Simulation summary

We ran DD-RSH-CAM with spin-orbit coupling on Cu₂GeSeS₂ (space group Cc) and found that its calculated bandgap energy is 1.37 eV.
We ran PBEsol on quaternary Heusler CrFeCoGe (space group F-43m) (+0.8% biaxial strain in the (001) plane) and found that its calculated bandgap energy is 0.00 eV.
When LiSeAsS (space group Pm) is calculated with HSE06, the calculated bandgap energy is 0.48 eV.
We ran HSE06 on VMnF₅ (space group C2/c) and found that its calculated bandgap energy is 3.45 eV.
When GaAlAg₂S₂Te₂ (space group P1) is calculated with optB86b-vdW, the calculated bandgap energy is 0.90 eV.
We ran SOGGA on the (100) facet of IrGe (space group Pnma) (t_film = 8.3 Å) and found that its calculated bandgap energy is 0.00 eV. When bulk IrGe (B13, MnP type, Pnma) is measured, the band gap is 0 eV (a metal, no gap).
We ran r²SCAN on B4PSb3 (space group R3m) and found that its calculated bandgap energy is 0.65 eV.
When Sn3C (space group R-3m) is calculated with HSE06, the calculated bandgap energy is 0.00 eV.
We ran HSE06 on BiInO3 (space group Pna21) and found that its calculated bandgap energy is 4.17 eV.
We ran HSE06 on Zn₂BaSb₂ (space group Pnma) and found that its calculated bandgap energy is 0.22 eV.
When HMnOCl (space group Cmc2₁) is calculated with HSE06, the calculated bandgap energy is 4.53 eV.
We ran HSE06 on WK₅O₆ (space group C2/m) and found that its calculated bandgap energy is 0.74 eV.
We ran HSE06 on boron nitride (space group Fmm2) (+2% isotropic strain within the (010) plane) and found that its calculated bandgap energy is 4.50 eV. Experiment gives unstrained BN (phase not stated) a band gap of 6.4 eV (300 K, indirect).
When Cu₃O₅B (space group P2₁/c) is calculated with HSE06, the calculated bandgap energy is 1.13 eV.
We ran r²SCAN on hcp elemental ruthenium and found that its calculated bandgap energy is 0.00 eV. As measured, it has a band gap of 0 eV (a metal, no gap).
When ZnCoRhTa (space group F-43m) is calculated with HSE06, the calculated bandgap energy is 0.00 eV.